Simulation summary

crystal & symmetry & case & theory & remark & result & lab value \\
\hline
Ba$_2$PtIrN$_2$ & P4$_2$/mnm, No. 136 & - & r²SCAN & - & density ρ 9.12 g/cm3; formation energy ΔE$_{cp}$ relative to the most competing phases -37 meV per atom; cohesive energy 5.16 eV atom⁻¹; DOS at the Fermi level 0.37 per eV per atom & - \\
Cs$_2$GdCl$_5$ & Cmcm, No. 63 & - & r²SCAN+rVV10 & - & density ρ 3.40 g/cm3; formation energy ΔE$_{cp}$ relative to the most competing phases 29 meV per atom; cohesive energy 4.10 eV atom⁻¹ & - \\
4H-SiC crystal grown at 1600 °C (anion share 0.7) with Al incorporated at 10^19.5 cm⁻³ & - & - & r²SCAN & - & common logarithm of the number of holes per cubic centimeter 18.75; base-10 logarithm of the compensating charge per cubic centimeter 14; dopant supersaturation -0.367 eV & - \\
LiBSnO$_4$ & I-4, No. 82 & - & GGA-PBEsol & - & long-wavelength refractive index n$_∞$ averaged over polarisation directions 1.855; double refraction (n$_e$ − n$_o$) 0.028 & - \\
Cs2GeCl6 & Fm-3m & - & GGA-PBEsol & - & mean atomic volume 29.5 Å3/atom & volume = 29.56 Å³/atom (diffraction) \\
TlCaI3 & Cmcm & - & r²SCAN+rVV10 & - & E$_f$ -1.41 eV atom⁻¹ & - \\
Ta3NbC4 & P4/mmm & - & PET-OMat-S (machine-learned potential) & - & lowest optical phonon frequency at Γ (imaginary shown as negative) 105.8 cm-1 & - \\
YScN$_2$ & P3m1, No. 156 & - & GGA-PBEsol & - & mean atomic volume 15.1 Å3/atom & - \\
In$_2$AlN$_3$ & I-4m2, No. 119 & +2.4% uniaxial strain along [001] & GGA-PBEsol & - & unit-cell parameter a 3.340 angstrom; unit-cell edge length c 14.74 angstrom; density ρ 6.030 g/cm3; nearest-neighbor distance averaged over all atoms 2.040 angstrom; shortest N nearest-neighbour distance 1.937 angstrom; longest center-to-vertex distance in the N coordination polyhedron 2.155 angstrom & - \\
LuNpN$_2$ & P4/nmm, No. 129 & - & r²SCAN & metallic, and in good metals electrons carry most of the heat & Debye sound velocity 3.17 km/s; highest acoustic velocity v$_{max}$ over all propagation directions 5.36 km/s; lowest elastic wave velocity along any direction 2.66 km/s; longitudinal acoustic impedance of the polycrystalline aggregate 63.6 MRayl; minimum lattice thermal conductivity at 300 K (Cahill model) 0.91 W/m·K & - \\
Pd6Si2B & P-62m & - & r²SCAN & - & net spin moment 0.00 μB per atom & - \\
rock-salt SrS & Fm-3m & +3.6% biaxial strain in the (001) plane, other dimensions held & GGA-PBEsol & - & directionally averaged hole effective mass (harmonic mean) 0.525 m0; elastic strain energy 26.23 meV per atom; mean in-plane stress σ$_∥$ (positive = tensile) 3.997 GPa & - \\
hcp yttrium & P6$_3$/mmc, No. 194 & - & GGA-PBEsol & - & unit-cell parameter a 3.598 angstrom; unit-cell edge length c 5.594 angstrom; density ρ 4.707 g/cm3; nearest-neighbor distance averaged over all atoms 3.484 angstrom & a = 3.647, c = 5.731 Å, density = 4.47 g/cm³ \\
TlMoF$_4$ & P4/mmm, No. 123 & - & r²SCAN+U & - & largest atom-resolved magnetic moment 1.71 μB; saturation magnetisation μ_0M_s 0.00 T; lowest energy among non-FM spin configurations, referenced to FM -63.2 meV per magnetic atom & - \\
In$_3$P$_2$As & P3m1, No. 156 & - & GW (G0W0 from PBEsol) & - & calculated electronic band gap 0.64 eV & - \\
LaZrSi & P4/nmm, No. 129 & - & r²SCAN & - & largest atom-resolved magnetic moment 0.20 μB; saturation magnetisation μ_0M_s 0.05 T; magnitude of the spin polarization at the Fermi level 10 % & - \\
AlBP$_2$ & P-4m2, No. 115 & - & GGA-PBEsol & doubtful & ε$_s$ 11.5 & - \\
ZrInN$_2$ & P4/nmm, No. 129 & 2 + 2 superlattice & GGA-PBEsol & - & E$_f$ -0.80 eV atom⁻¹ & - \\
Pb$_2$PtI$_6$ & P2$_1$/c, No. 14 & - & HSE & - & calculated electronic band gap 2.34 eV & - \\
KZrF$_5$ & I-4m2, No. 119 & - & r²SCAN & - & mean atomic volume 21.1 Å3/atom & KZrF5 (P-1): volume = 13.64 Å³/atom (293 K, diffraction) \\
BiGaO3 & Pc & - & r²SCAN & - & mean atomic volume 13.1 Å3/atom & - \\
ZnWO4 & P2/c & - & r²SCAN+D4 & - & density ρ 7.98 g/cm3 & density = 7.87 g/cm³ \\
Th$_3$NpO$_8$ & R-3m, No. 166 & - & r²SCAN & - & density ρ 10.25 g/cm3; formation energy ΔE$_{cp}$ relative to the most competing phases 8 meV per atom; cohesive energy 7.80 eV atom⁻¹ & - \\
LiAg$_2$F$_4$ & C2/c, No. 15 & - & r²SCAN & - & density ρ 5.12 g/cm3; formation energy ΔE$_{cp}$ relative to the most competing phases 31 meV per atom; cohesive energy 3.33 eV atom⁻¹; DOS at the Fermi level 0.19 per eV per atom & - \\
CoSbO4 & P-421m & - & r²SCAN+U & - & mean atomic volume 10.8 Å3/atom & - \\
MgCdGaAl$_3$O$_8$ & R3m, No. 160 & - & MACE-MPA-0 (machine-learned potential) & - & E$_f$ -2.63 eV atom⁻¹ & - \\
MoWO$_6$ & P4/mmm, No. 123 & +1.5% biaxial strain in the (001) plane, other dimensions held & HSE06@PBE & - & calculated electronic band gap 1.70 eV & - \\
Ba$_2$ZrSnO$_6$ & P4/mmm, No. 123 & at 12 GPa & GGA-PBE & - & lowest optical phonon frequency at Γ (imaginary shown as negative) 98.26 cm-1; one-third of the trace of the high-frequency dielectric tensor 4.607 & - \\
molybdenum diboride & P6/mmm, No. 191 & on the lattice of VB2 & PET-MAD-S 1.6 (machine-learned potential) & - & single-crystal elastic constant C44 259.3 GPa; ν$_{VRH}$ 0.307; longitudinal sound speed in the polycrystalline material 9.284 km/s; v$_t$ (polycrystal) 4.901 km/s; Θ$_D$ (elastic) 825.4 K & unstrained MoB2 (phase not stated): Debye temperature = 534 K (calorimetric, low temperature, acoustic modes only convention, low-temperature heat capacity) \\
Mg$_2$Ga$_2$Se$_4$S & P-3m1, No. 164 & - & HSE & - & calculated electronic band gap 1.53 eV & - \\
chalcopyrite copper indium telluride & - & - & GGA-PBEsol & doubtful: differences from other cells or methods may come from unequal k-meshes, smearings or other settings & average linear thermal expansion coefficient at 300 K 7.721 ×10⁻⁶ K⁻¹; Grüneisen parameter at 300 K 0.871 & linear thermal expansion coefficient = 7.1 10⁻⁶/K \\
wurtzite magnesium sulphide & P6$_3$mc, No. 186 & - & GGA-PBEsol & - & calculated E$_g$^dir 3.315 eV & - \\